Calculated properties

According to revPBE, calcite-type vanadium borate has a unit cell dimension a of 4.662 angstrom and a lattice parameter c of 14.824 angstrom. When it is measured, a = 4.573, c = 14.32 Å (diffraction).